tetragonal RhTaO4 (space group I41md)
functional: HSE06
calculated VBM–CBM gap: 2.73 eV

CsCl-type lead(II) sulfide, under 6 GPa
functional: HSE06
calculated VBM–CBM gap: 0.00 eV
experiment: PbS (rock salt) at ambient pressure: band gap 0.4 eV (end member of PbS-SrS alloy series)

trigonal Zr3Sn2S5Se5 (space group P3m1)
functional: HSE06+D3(BJ)
calculated VBM–CBM gap: 0.75 eV

orthorhombic Cs4Ge(P2Se6)2 (space group Pca21), geometry optimized at the r²SCAN+rVV10 level
functional: LC-ωPBE
calculated VBM–CBM gap: 6.83 eV
experiment: Cs4Ge(P2Se6)2 (orthorhombic): band gap 2.0 eV

orthorhombic sodium iron trifluoride (space group Cmcm)
functional: HSE06
calculated VBM–CBM gap: 3.77 eV

monoclinic Cd2Zn2SeS3 (space group C2), in the Mg2Zn2SeS3 lattice
functional: HSE06
calculated VBM–CBM gap: 2.53 eV

orthorhombic TiRu5 (space group Cmmm)
functional: r²SCAN
calculated VBM–CBM gap: 0.00 eV

AgBiSBr2 (space group Cmcm)
functional: HSE06
calculated VBM–CBM gap: 1.34 eV

pyrochlore lutetium pyrogermanate
functional: r²SCAN+rVV10
calculated VBM–CBM gap: 4.17 eV

orthorhombic VMoB3 (space group Amm2), Amm2 site ordering, fraction of unlike pairs = 39%
functional: HSE12s
calculated VBM–CBM gap: 0.00 eV

cubic MgCu3 (space group Pm-3m)
functional: r²SCAN
calculated VBM–CBM gap: 0.00 eV

triclinic Cs2LiNbS4 (space group P-1)
functional: HSE06
calculated VBM–CBM gap: 3.40 eV

orthorhombic Tl2SnS3 (space group Pnma)
functional: DD-RSH-CAM with spin-orbit coupling
calculated VBM–CBM gap: 1.64 eV
experiment: Tl2SnS3 (C2/m): band gap 1.44 eV (indirect)

zinc-blende GaN (space group F-43m), -2% biaxial strain in the (110) plane
functional: RS-DDH
calculated VBM–CBM gap: 3.20 eV
experiment: unstrained GaN (zincblende, F-43m): band gap 3.3 eV (low temperature)

In3Al8Sb12As (space group P1)
functional: HSEsol
calculated VBM–CBM gap: 0.72 eV

tetragonal Rb3MnO4 (space group I-42m), under 2 GPa
functional: DD-r²SCANH
calculated VBM–CBM gap: 5.60 eV

trigonal CsZnPuCl6 (space group P312)
functional: HSE06
calculated VBM–CBM gap: 3.61 eV

MgHgS2 (space group Pmn21)
functional: HSE06
calculated VBM–CBM gap: 2.64 eV

cubic scandia (space group Ia-3)
functional: BEEF-vdW
calculated VBM–CBM gap: 3.92 eV
experiment: band gap 6.0 eV (approximate)

orthorhombic CaAg2GeSe4 (space group I222)
functional: HSE06
calculated VBM–CBM gap: 0.63 eV

orthorhombic Ca3Al2Ge3 (space group Cmcm)
functional: HSE06
calculated VBM–CBM gap: 0.00 eV

monoclinic SrCa3Sn4O12 (space group Pm)
functional: HSE06
calculated VBM–CBM gap: 3.98 eV

tetragonal Cu2InGaTe4 (space group I-42m)
functional: HSE06
calculated VBM–CBM gap: 0.82 eV
experiment: Cu2InGaTe4 (alloy, I-42d): band gap 1.27 eV (film, optical absorption)

alpha-Ti (space group P63/mmc), +1.8% shear strain between [0001] and [11-20]
functional: HSE03
calculated VBM–CBM gap: 0.00 eV
experiment: unstrained Ti (P63/mmc): band gap 0 eV (a metal, no gap)

monoclinic MgNiSi2O6 (space group C2/c)
functional: r²SCAN+U
calculated VBM–CBM gap: 4.66 eV

LaV0.375Y0.625O3 (space group Pnma), substitutionally disordered alloy
functional: HSE06
calculated VBM–CBM gap: 2.94 eV

monoclinic CdGeAsSb (space group Cc), in the CdSnAsSb lattice
functional: r²SCAN+rVV10
calculated VBM–CBM gap: 0.00 eV

monoclinic Cs3Ca2PaO6 (space group C2/m)
functional: r²SCAN
calculated VBM–CBM gap: 3.25 eV

orthorhombic Pd3PtSi2 (space group Pmc21)
functional: HSE06
calculated VBM–CBM gap: 0.00 eV

hexagonal CaAuBi (space group P63mc), biaxial ε∥ = +3%, (0001) plane
functional: r²SCAN
calculated VBM–CBM gap: 0.00 eV

K2SrSnTe4 (space group I-42m), -1.5% uniaxial strain along [100]
functional: r²SCAN
calculated VBM–CBM gap: 1.25 eV

monoclinic K4Na2TeO6 (space group P21/c)
functional: HSE06
calculated VBM–CBM gap: 4.14 eV